Calculated properties

When Au on C (diamond) is measured, the work of adhesion is 0.12 J/m² (liquid metal, contact angle). r2SCAN+rVV10 gives Au (001) on top of C (110) (diamond type) (remark: this method failed its lab check) an interfacial work of separation of 2.34 J/m² and a work of adhesion W$_{ad}$ (at most 2γ_metal) of 2.34 J/m².
When unstrained Ni3Sn (P63/mmc) is measured, the band gap is 0 eV (a metal, no gap). vdW-DF-cx gives D019 Ni$_{3}$Sn (-0.8% biaxial strain in the (10-10) plane) a calculated VBM–CBM gap of 0.00 eV.